Task: estimate the r2SCAN meta-GGA result for monoclinic KCoNpS<sub>3</sub> (P2<sub>1</sub>/m).
Answer: energy above the convex hull 32 meV per atom, cohesion energy 4.59 eV/atom, DOS(E<sub>F</sub>) 0.19 per eV per atom, γ<sub>band</sub> 2.70 mJ/(mol K²), D<sub>calc</sub> 4.73 g/cm3 and formation energy per atom including spin-orbit coupling -1.450 eV/atom

Task: estimate the r2SCAN meta-GGA result for C15 HfNi<sub>2</sub> (Fd-3m).
Answer: heat capacity at constant volume (50 K) 23.1 J/(mol K), heat capacity at constant volume (100 K) 47.4 J/(mol K), heat capacity at constant volume (200 K) 65.4 J/(mol K), heat capacity at constant volume (298 K) 70.2 J/(mol K), heat capacity at constant volume (600 K) 73.5 J/(mol K) and heat capacity at constant volume (1000 K) 74.4 J/(mol K)

Q: What does r²SCAN, quasi-harmonic to first order, at constant pressure, with the electrons' part, if any give for cubic Sc<sub>6</sub>Fe<sub>16</sub>Ga<sub>7</sub>Ge (Fm-3m)?
A: The C<sub>P</sub> (r²SCAN, T = 300 K) is 723 J/(mol K).

Task: estimate the PBEsol+DMFT result for tetragonal Ti<sub>2</sub>IrAg (P4/mmm) (in the unit cell of Sc<sub>2</sub>IrAg).
Answer: electronic specific heat coefficient 16.760 mJ/(mol K²)

Task: estimate the r2SCAN meta-GGA result for β-ZnP<sub>2</sub>.
Answer: volume V at T = 300 K 19.80 Å3/atom, theoretical density at a temperature of 300 K 3.56 g/cm3, static bulk modulus 76 GPa, bulk modulus (0 K) 74 GPa, bulk modulus (300 K) 73 GPa and C<sub>p</sub>(300 K) 64.5 J/(mol K)
In the lab, ZnP2 (P21/c) shows a density of 3.55 g/cm³ (β, monoclinic) and a bulk modulus of 64.5 GPa (single crystal, ultrasonic velocities). In the lab, ZnP2 (P43212) shows a volume of 19.82 Å³/atom (diffraction). In the lab, ZnP2 (phase not stated) shows a heat capacity of 73.2 J/(mol K) (298 K).

Q: What does r2SCAN meta-GGA give for Mg4Au2Sn (R-3m)?
A: The energy above the convex hull is 80 meV per atom, the cohesion energy is 2.81 eV/atom, the DOS(E<sub>F</sub>) is 0.32 per eV per atom, the γ<sub>band</sub> is 5.32 mJ/(mol K²), the D<sub>calc</sub> is 6.93 g/cm3 and the formation energy per atom including spin-orbit coupling is -0.397 eV/atom.

Task: estimate the r2SCAN meta-GGA result for Al<sub>4</sub>AgIrSr<sub>2</sub> (Amm2).
Answer: energy above the convex hull 58 meV per atom, cohesion energy 3.99 eV/atom, DOS(E<sub>F</sub>) 0.46 per eV per atom, γ<sub>band</sub> 8.64 mJ/(mol K²), D<sub>calc</sub> 5.28 g/cm3 and formation energy per atom including spin-orbit coupling -0.493 eV/atom

Task: estimate the r²SCAN+rVV10 result for orthorhombic BaTeSe<sub>2</sub> (C222).
Answer: energy above the convex hull 117 meV per atom, cohesion energy 3.66 eV/atom, DOS(E<sub>F</sub>) 0.18 per eV per atom, γ<sub>band</sub> 1.68 mJ/(mol K²), D<sub>calc</sub> 4.94 g/cm3 and formation energy per atom including spin-orbit coupling -1.127 eV/atom

Task: estimate the r2SCAN meta-GGA result for monoclinic Rb<sub>2</sub>Se<sub>2</sub>O<sub>7</sub> (C2/c).
Answer: vib. entropy (50 K) 56 J/(mol K), vib. entropy (100 K) 129 J/(mol K), vib. entropy (200 K) 235 J/(mol K), vib. entropy (298 K) 315 J/(mol K), vib. entropy (600 K) 477 J/(mol K) and vib. entropy (1000 K) 609 J/(mol K)

Task: estimate the r²SCAN+rVV10 result for a-Sn<sub>15</sub>Te<sub>85</sub> (remark: a learned potential made the glass).
Answer: S<sub>vib</sub>(300 K) 6.23 k_B per atom and ZPVE 15.7 meV per atom

Task: estimate the PBEsol+DMFT result for tetragonal Zr<sub>4</sub>RuN<sub>4</sub> (I4/m).
Answer: electronic specific heat coefficient 11.817 mJ/(mol K²)

Task: estimate the r2SCAN meta-GGA result for tetragonal Ba<sub>3</sub>Ta<sub>2</sub>O<sub>7</sub> (I4/mmm).
Answer: energy above the convex hull 44 meV per atom, cohesion energy 6.58 eV/atom, DOS(E<sub>F</sub>) 0.23 per eV per atom, γ<sub>band</sub> 6.5 mJ/(mol K²), D<sub>calc</sub> 8.15 g/cm3 and formation energy per atom including spin-orbit coupling -3.090 eV/atom

Task: estimate the r2SCAN meta-GGA result for tetragonal Ti<sub>5</sub>Mn<sub>4</sub>Ag (P4/mmm).
Answer: energy above the convex hull 12 meV per atom, cohesion energy 4.02 eV/atom, DOS(E<sub>F</sub>) 0.74 per eV per atom, γ<sub>band</sub> 17.4 mJ/(mol K²) and D<sub>calc</sub> 6.57 g/cm3

Q: What does r²SCAN+rVV10 give for trigonal SnGeSe<sub>3</sub> (P-31m)?
A: The energy above the convex hull is 28 meV per atom, the cohesion energy is 3.47 eV/atom, the DOS(E<sub>F</sub>) is 0.44 per eV per atom, the γ<sub>band</sub> is 5.25 mJ/(mol K²), the D<sub>calc</sub> is 5.47 g/cm3 and the formation energy per atom including spin-orbit coupling is -0.340 eV/atom.

Q: What does r²SCAN+U+rVV10 give for α-VTeO<sub>4</sub>?
A: The heat capacity at constant volume (50 K) is 18.6 J/(mol K), the heat capacity at constant volume (100 K) is 46.8 J/(mol K), the heat capacity at constant volume (200 K) is 87.0 J/(mol K), the heat capacity at constant volume (298 K) is 109.8 J/(mol K), the heat capacity at constant volume (600 K) is 136.2 J/(mol K) and the heat capacity at constant volume (1000 K) is 144.6 J/(mol K).

Task: estimate the r²SCAN+rVV10 result for cubic Zr<sub>6</sub>RuBr<sub>15</sub> (Im-3m).
Answer: energy above the convex hull 0.0 meV per atom, cohesion energy 4.46 eV/atom, DOS(E<sub>F</sub>) 0.45 per eV per atom, γ<sub>band</sub> 23.5 mJ/(mol K²) and D<sub>calc</sub> 4.93 g/cm3

Q: What does r2SCAN meta-GGA give for orthorhombic Mo<sub>3</sub>RuB<sub>3</sub> (Cmcm)?
A: The energy above the convex hull is 46 meV per atom, the cohesion energy is 6.37 eV/atom, the DOS(E<sub>F</sub>) is 0.54 per eV per atom, the γ<sub>band</sub> is 8.89 mJ/(mol K²) and the D<sub>calc</sub> is 9.17 g/cm3.

Task: estimate the r2SCAN meta-GGA result for trigonal ScZrCSe (P-3m1).
Answer: energy above the convex hull 37 meV per atom, cohesion energy 6.35 eV/atom, DOS(E<sub>F</sub>) 0.24 per eV per atom, γ<sub>band</sub> 2.28 mJ/(mol K²) and D<sub>calc</sub> 5.73 g/cm3

Q: What does PBEsol+DMFT give for cubic NbMn<sub>2</sub>Ga (Fm-3m) (in the unit cell of MoMn<sub>2</sub>Ga)?
A: The electronic specific heat coefficient is 53.44 mJ/(mol K²).

Task: estimate the r²SCAN+U result for Sr2FeAlO6 (P4/mmm).
Answer: energy above the convex hull 42 meV per atom, DOS(E<sub>F</sub>) 0.27 per eV per atom, γ<sub>band</sub> 6.5 mJ/(mol K²) and D<sub>calc</sub> 5.31 g/cm3

Task: estimate the r2SCAN meta-GGA result for tetragonal MoMnFeAl (P4mm).
Answer: energy above the convex hull 171 meV per atom, cohesion energy 4.32 eV/atom, DOS(E<sub>F</sub>) 0.69 per eV per atom, γ<sub>band</sub> 6.52 mJ/(mol K²) and D<sub>calc</sub> 7.04 g/cm3

Q: What does r2SCAN meta-GGA give for rhombohedral Rb<sub>2</sub>CaP<sub>2</sub>O<sub>6</sub> (R-3m)?
A: The vib. entropy (50 K) is 29 J/(mol K), the vib. entropy (100 K) is 85 J/(mol K), the vib. entropy (200 K) is 183 J/(mol K), the vib. entropy (298 K) is 257 J/(mol K), the vib. entropy (600 K) is 415 J/(mol K) and the vib. entropy (1000 K) is 544 J/(mol K).

Task: estimate the r2SCAN meta-GGA result for monoclinic Cu<sub>2</sub>As<sub>2</sub>O<sub>7</sub> (C2/c).
Answer: heat capacity at constant volume (50 K) 41 J/(mol K), heat capacity at constant volume (100 K) 95 J/(mol K), heat capacity at constant volume (200 K) 164 J/(mol K), heat capacity at constant volume (298 K) 202 J/(mol K), heat capacity at constant volume (600 K) 249 J/(mol K) and heat capacity at constant volume (1000 K) 264 J/(mol K)

Q: What does PBEsol+DMFT give for CsFeSb (P4/nmm) (at 2 GPa)?
A: The electronic specific heat coefficient is 16.542 mJ/(mol K²).